Simulation summary

compound; space group; case; theory; remark; result; expt.
monoclinic Zn2Sn2As3P; C2; -; HSE06 + spin-orbit coupling; -; "intrinsic σ/τ along the most conductive axis at 600 K 0.00030 ×10¹⁸ per Ω m s; intrinsic σ/τ along the most conductive axis at 900 K 0.012 ×10¹⁸ per Ω m s; σ2/τ (undoped, 600 K) 0.00028 ×10¹⁸ per Ω m s; σ2/τ (undoped, 900 K) 0.012 ×10¹⁸ per Ω m s; σ/τ (no doping, third principal direction, T = 600 K) 0.00024 ×10¹⁸ per Ω m s; σ/τ (no doping, third principal direction, T = 900 K) 0.0099 ×10¹⁸ per Ω m s"; -
orthorhombic ScHfNi; Pnma; -; r²SCAN; metallic, and in good metals electrons carry most of the heat; "B/G ratio 2.55; longitudinal sound velocity 4.42 km/s; speed of sound (transverse waves) 2.24 km/s; mean acoustic wave velocity 2.52 km/s; Debye temperature 283 K; minimum phonon thermal conductivity 0.71 W/(m K)"; -
rhombohedral Li2Mn2O3; R-3m; neutral point defect v_O, O-rich growth conditions; r2SCAN+U; -; ΔEf 5.30 eV; -
trigonal SrPb2Te3; P-3m1; -; DFT-LDA; -; conduction-band effective mass 0.16 m_e; -
InGa3N4; Cm; N on Ga's site, site 2a at 0.5 0 0.5, in equilibrium with the phases into which the crystal would decompose; r2SCAN with HSE06 band edges; further charges may be stable; "defect formation energy ΔHD,q (q = +2, EF = EV) 4.05 eV; defect formation energy ΔHD,q (q = +1, EF = EV) 4.82 eV; defect formation energy ΔHD,q (q = 0, EF = EV) 6.31 eV"; -
Pd5CdAl4; P4/mmm; -; r²SCAN; -; average volume per atom 14.8 Å³ per atom; -
Ti3RhN; Cmcm; (010) surface; r²SCAN; -; specific surface energy 2.52 J/m²; -
NaGe2Br5; C2; (30-2) surface; r2SCAN+rVV10; -; specific surface energy 0.19 J/m²; -
cubic CrIr3; Pm-3m; shear strain of +2.25% between the [110] and [001] directions; OFR2; -; net magnetic moment μ 0.31 μB per atom; -
orthorhombic Cu5Ge; Cmmm; -; r²SCAN; -; "Cu RMS displacement per axis at 298 K 0.088 angstrom; Ge RMS displacement per axis at 298 K 0.084 angstrom"; -
monoclinic AgNCO; P21/m; isolated sheet, 2-layer slab; r2SCAN+D3(BJ); -; orientationally averaged effective hole mass (harmonic average) 1.285 m_e; -
cubic CdTe (100) grown on tetragonal RbAlF4 (100); -; -; r2SCAN+rVV10; -; "work of interfacial separation 0.328 J/m²; shortest interatomic distance across the interface 2.42 angstrom; interfacial dipole 1.39 eV"; -
As4GeS8; F-43m; at 3 GPa; GGA-PBEsol; -; average volume per atom 20.7 Å³ per atom; -
CrOCl; -; isolated sheet, uniaxial strain of -0.5% in the sheet plane, transverse to the shortest primitive vector; LAK; -; EA 4.85 eV; -
La2NiN; Cmcm; (010) surface; r²SCAN; on the LaN side of (010), nearest to La and N; E_ads(dissociated CH4, adjacent fragments, r2SCAN) 0.28 eV; -
monoclinic Na2Ho2B2TeO10; P21/c; -; HSE; 4f levels left out; "calculated smallest direct gap 5.08 eV; calculated Eg^SOC 5.03 eV; calculated minimum direct band gap with spin-orbit coupling 5.08 eV"; -
orthorhombic La3Hg13; Amm2; -; r²SCAN; -; "crystallographic density Dx 12.07 g/cc; signed distance to the hull of all other phases (positive above) 22 meV/atom; energy of cohesion 1.48 eV/atom; electronic DOS g(EF) 0.53 per eV per atom"; -
Sr2IrCuIn4; Amm2; -; r²SCAN; -; "hyperbolic spectral bandwidth Δ(ħω) 0.00 eV; absorptive part ε2 of the interband dielectric function averaged from 800 to 2500 nm 34"; -
monoclinic La5YBi6; C2/m; -; r2SCAN+rVV10; -; K0 54 GPa; -
orthorhombic RbCuPuS3; Cmcm; -; r2SCAN+rVV10; -; "E_hull 0.0 meV/atom; energy of cohesion 4.49 eV/atom; crystallographic density Dx 5.57 g/cc; DFT+SOC formation energy -1.515 eV/atom"; -
Mg4WTe3O16; C2; -2% biaxial strain in the (001) plane; HSE; -; average volume per atom 10.6 Å³ per atom; -
AlPSiS; P3m1; -; rVV10; -; lowest q = 0 optical phonon frequency ν_opt (minus sign if imaginary) 96.83 cm-1; -
rhombohedral Y2Ti2Fe15; R-3m; -; r²SCAN; -; "resistivity × MFP, worst axis 22.8 ×10⁻¹⁶ Ω m²; current spin polarization 64 %"; -
TiRu; Cmmm; -; r2SCAN+rVV10; -; formation energy -0.44 eV/atom; TiRu (Pm-3m): formation enthalpy -154 kJ/mol (calorimetry)
Ta2Ru6Al3Zn; I4mm; -; GGA-PBEsol; -; K0 235 GPa; -
orthorhombic Ni3Zn; Pmmn; -; r²SCAN; -; formation energy -0.09 eV/atom; -
NiCoF4; Cmmm; -; r2SCAN+U; -; "B/G ratio 3.39; longitudinal sound velocity 5.98 km/s; speed of sound (transverse waves) 2.75 km/s; mean acoustic wave velocity 3.10 km/s; Debye temperature 410 K; minimum phonon thermal conductivity 1.3 W/(m K)"; -
rhombohedral HfTiBS; R3m; -; DFT-LDA; -; average volume per atom 13.8 Å³ per atom; -
Ca2NiRhGe4; Amm2; -; r²SCAN; metallic, and in good metals electrons carry most of the heat; "B/G ratio 2.21; longitudinal sound velocity 4.51 km/s; speed of sound (transverse waves) 2.39 km/s; mean acoustic wave velocity 2.68 km/s; Debye temperature 301 K; minimum phonon thermal conductivity 0.74 W/(m K)"; -
monoclinic Ge2TeS; P21/m; 300 K; r²SCAN; -; "a-axis lattice thermal conductivity 1.3 W/(m K); phonon thermal conductivity along b 1.7 W/(m K); lattice thermal conductivity along [001] 0.47 W/(m K)"; -
rhombohedral LuBiSe2; R-3m; -; r2SCAN+rVV10; -; "shear modulus G 17 GPa; Young's modulus 46 GPa"; -
BaRuF6; R-3m; -; r²SCAN; -; largest atomic spin magnetic moment 1.337 μB; -